Task: estimate the r2SCAN meta-GGA result for Sn4GaCs3 in Pmmn.
Answer: formation energy per atom -0.30 eV atom⁻¹

Task: estimate the GGA-PBEsol result for zinc telluride in R3m.
Answer: volume 27.9 A^3/atom
In the lab, ZnTe (F-43m) shows a volume of 28.22 Å³/atom (diffraction).

Q: What does r2SCAN meta-GGA give for GaAgPdSc in F-43m?
A: The scandium 3d occupation number per atom is 1.8, the normalized first moment of the occupied Sc 3d projected density of states about EF is -2.45 eV, the palladium 4d occupation number per atom is 9.3, the normalized first moment of the occupied Pd 4d projected density of states about EF is -3.39 eV, the silver 4d occupation number per atom is 9.7 and the normalized first moment of the occupied Ag 4d projected density of states about EF is -5.68 eV.

Task: estimate the r2SCAN meta-GGA result for the neutral As self-interstitial (As_i) in Al6P4AsSb in Pm (48-atom supercell).
Answer: cell spin magnetic moment 0.999 μB and maximum spin magnetic moment on a single atom 0.194 μB

Q: What does r2SCAN meta-GGA give for AlCuPdSr in R3m?
A: The Bader partial charge averaged over Sr sites is 1.38 e, the Bader partial charge averaged over Pd sites is -1.86 e, the Bader partial charge averaged over Cu sites is -0.83 e and the Bader partial charge averaged over Al sites is 1.31 e.

Q: What does r2SCAN+rVV10 give for Sn4MnTe5 in I4?
A: The net magnetization is 0.00 μB per atom.

Q: What does r2SCAN meta-GGA give for Ca2P2Se6 in P21/c (300 K)?
A: The a-axis κph within one 100 nm crystallite is 0.76 W/mK, the intragrain lattice thermal conductivity along b for a grain size of 100 nm is 0.81 W/mK and the lattice contribution to the thermal conductivity along c within one grain of size 100 nm is 0.74 W/mK.

Task: estimate the r2SCAN with HSE06 band edges result for the Te self-interstitial (Te_i) in V2Te2O9 in P21/c (defect formation energy minimized over growth conditions).
Answer: charge-state +4 formation energy (EF at the VB maximum) -5.50 eV, charge-state +3 formation energy (EF at the VB maximum) -3.63 eV and charge-state 0 formation energy (EF at the VB maximum) 3.21 eV

Task: estimate the DFT-LDA result for delafossite silver indium oxide (+2.4% uniaxial deformation along [1-100]).
Answer: lowest optical-branch frequency at the BZ center (negative for an imaginary mode) 80.30 1/cm

Q: What does HSE06 hybrid DFT give for BaYSi4N7 in P63mc?
A: The ε_inf is 4.71, the real part of the refractive index is 2.17, the optical birefringence is 0.001, the normal-incidence reflectance below the band gap is 0.136 and the high-frequency polarizability α∞ is 20.7 Å³ per formula unit.

Q: What does r2SCAN meta-GGA give for Sr6ScGaB6O18 in R-3?
A: The r.m.s. amplitude of thermal vibration of B along the c-axis at T = 298 K is 0.071 Å, the root-mean-square displacement of boron perpendicular to the c axis at 298 K is 0.076 Å, the r.m.s. amplitude of thermal vibration of O along the c-axis at T = 298 K is 0.081 Å and the root-mean-square displacement of oxygen perpendicular to the c axis at 298 K is 0.089 Å.

Task: estimate the GGA-PBEsol result for Cs3H2F in Immm (under biaxial strain of +1.5% in the (001) plane, other dimensions fixed).
Answer: lowest optical-branch frequency at the BZ center (negative for an imaginary mode) 36.72 1/cm, orientationally averaged electronic relative permittivity εr,∞ 2.938 and n∞ (orientational average) 1.714

Task: estimate the r2SCAN meta-GGA result for PtNa2Se2 in Cmc21.
Answer: effective LO phonon energy ħω_LO 20 meV

Task: estimate the r2SCAN meta-GGA result for ThCr2Si2-type Co2TlSe2 in I4/mmm.
Answer: average on-site plus induced spin moment μs per Co 2.4 μB

Task: estimate the HSE06 hybrid DFT result for a (100) slab of Bi3ScBa3 in P21/c (terminated by BaBi over Ba, from the bulk band edges).
Answer: valence band maximum below the vacuum level 3.82 eV

Task: estimate the SevenNet-0 (machine-learned potential) result for a neutral Ti-on-Ni antisite defect (Ti_Ni) in InZnNiTi in F-43m (32-atom supercell, elemental reference states).
Answer: E_form 0.52 eV

Q: What does HSE06 hybrid DFT give for rock salt cadmium oxide?
A: The computed minimum vertical band gap is 2.161 eV.
Measurements on it find a smallest direct gap of 2.2 eV.

Q: What does r2SCAN+rVV10 give for SnInNa2Cl5 in Cmc21?
A: The average atomic basin volume of sodium from Bader analysis is 9.7 Å3, the average atomic basin volume of indium from Bader analysis is 31.2 Å3, the average atomic basin volume of tin from Bader analysis is 24.5 Å3 and the average atomic basin volume of chlorine from Bader analysis is 33.6 Å3.

Task: estimate the r2SCAN meta-GGA result for Zn2PdZr2 in C2/m.
Answer: volume 17.7 A^3/atom

Q: What does PBEsol+DMFT at 600 K give for MnTh2N3 in Immm (double counting: following, bands: pbesol, kelvin: 600)?
A: The magnetic-ion share of the DMFT DOS at the gap edge where that share is smaller (0 if gapless or if a wide band sets the gap) is 0.00 %.

Task: estimate the r2SCAN meta-GGA result for BaAlGe in P63/mmc.
Answer: reflectivity at 450 nm 34 %, reflectivity at 550 nm 42 %, reflectivity at 633 nm 41 % and reflectivity at 650 nm 40 %

Task: estimate the r2SCAN+U result for MoAlSr4O8 in Cmmm.
Answer: distance to the convex hull 0.0 meV per atom and volumetric mass density 5.34 g/cm^3

Q: What does mBEEF give for AlCuNi2 in I4/mmm (remark: doubtful: it includes the strain energy of another functional's geometry)?
A: The formation energy per atom is -0.45 eV atom⁻¹.
Experimentally, AlCuNi2 (alloy, Pm-3m) has a formation enthalpy of -155.6 kJ/mol, or -0.4032 eV/atom (high-temperature direct reaction calorimetry).

Q: What does r2SCAN+rVV10 with HSE06 band edges give for Se vacancy in DyPSe3S in P-1 (site 2i at 0.07 0.04 0.73) (remark: further charges may be stable; 4f levels left out)?
A: The E(+/2+) - E_VBM is 0.08 eV, the E_CBM - E(+/2+) is 2.04 eV, the E(0/+) - E_VBM is 0.48 eV and the E_CBM - E(0/+) is 1.65 eV.

Task: estimate the r2SCAN meta-GGA result for AlPtRuSc in Pmmm.
Answer: volume-specific absorption cross-section σ_abs/V of a small sphere in H₂O (400–700 nm) 15 μm²/μm³ and volume-specific absorption cross-section σ_abs/V of a small sphere in H₂O (700–1350 nm) 4.1 μm²/μm³

Q: What does r2SCAN+rVV10 give for CoNb4Te4 in Pbam?
A: The DOS at the Fermi level (SOC included) is 0.53 per eV per atom.

Task: estimate the r2SCAN + SOC result for rock salt terbium phosphide (remark: The undoped crystal's own electrons and holes change the coefficient by 10 μV/K or more up to 10²⁰ per cm³ at 300 K, up to 10²¹ at 600 K and up to 10²¹ at 900 K, and the second set's often at heavier doping and lower temperature too. Those values, of which some even have their sign reversed, hang on the overlap, and on giving electrons and holes the same relaxation time. r2SCAN can close a real gap. In the DFT code and without spin-orbit coupling, HSE06 gives these bands no gap).
Answer: Seebeck coefficient at zero doping and 300 K with 1/τ(E) ∝ DOS(E) -5 μV/K, Seebeck coefficient at zero doping and 600 K with 1/τ(E) ∝ DOS(E) -10 μV/K and Seebeck coefficient at zero doping and 900 K with 1/τ(E) ∝ DOS(E) -15 μV/K

Q: What does r2SCAN meta-GGA give for CaLaPtSi3 in Fmmm?
A: The volume is 21.4 A^3/atom.

Task: estimate the r2SCAN meta-GGA result for Ni2In-type ytterbium dihydride.
Answer: plasma frequency 1.67 eV, Fermi-surface rms average of vF 2.94 ×10⁵ m/s, bulk resistivity × electron mean free path 52.3 ×10⁻¹⁶ Ω m², lowest Drude plasma frequency 1.38 eV, largest intraband plasma frequency 1.80 eV and product of bulk resistivity and mean free path (ρ0λ) along the optimal axis 44.8 ×10⁻¹⁶ Ω m²

Task: estimate the r2SCAN meta-GGA result for Rh5Co3 in P-6m2 (ISPIN = 1).
Answer: formation energy per atom 0.28 eV atom⁻¹

Q: What does PBE0 give for ZnBr2 in I41/acd (remark: it relaxed far from the starting structure)?
A: The computed bandgap energy is 5.58 eV.

Task: estimate the DFT-LDA result for Zn3SeTe2 in I-4m2.
Answer: directionally averaged hole effective mass (harmonic mean) 0.203 mₑ, modulus of rigidity (Hill average) 24.64 GPa, Young's modulus E in the Hill approximation 65.69 GPa, single-crystal elastic constant C11 105.7 GPa and single-crystal elastic constant C12 37.46 GPa